DFT results

compound & space group & case & theory & theoretical energy band gap [eV] & measured \\
\hline
trigonal CdZnTeS & P3m1 & - & hybrid DFT (HSE06) & 1.47 & - \\
rhombohedral Cu$_{2}$MoCl$_{6}$ & R-3 & biaxially strained by +1.5% in the (0001) plane & TM & 0.00 & - \\
monoclinic La$_{8}$Sb$_{2}$Te$_{4}$SeS & C2/m & - & hybrid DFT (HSE06) & 0.00 & - \\
monoclinic CmPS$_{3}$ & P2$_{1}$/c & - & r2SCAN+rVV10 & 1.35 & - \\
C2H9AgN2O2 & P21/c & - & hybrid DFT (HSE06) & 4.52 & - \\
Ag2BeSnTe4 & Fmm2 & - & DFT (LDA) & 0.00 & - \\
triclinic Cu$_{4}$Ge$_{2}$SeS$_{5}$ & P1 & - & HSE12s & 1.51 & - \\
monoclinic Pb$_{2}$CrF$_{7}$ & P2$_{1}$/c & - & hybrid DFT (HSE06) & 5.08 & - \\
rhombohedral manganese bismuth telluride & R-3m & - & optB86b-vdW & 0.43 & band gap 0.17 eV (single crystal, 30 K, infrared interband onset) \\
orthorhombic NaLi$_{2}$CuS$_{2}$ & Ibam & - & hybrid DFT (HSE06) & 3.47 & - \\
1T-titanium diselenide & P-3m1 & uniaxial strain ε = +2.4% along [11-20] & HSE06+D3(BJ) & 0.00 & unstrained TiSe2 (1T, normal state (1x1x1), P-3m1): band gap 0.07 eV (300 K, earlier equilibrium experiments) \\
orthorhombic potassium iron(II) fluoride & Cmmm & - & hybrid DFT (HSE06) & 3.85 & - \\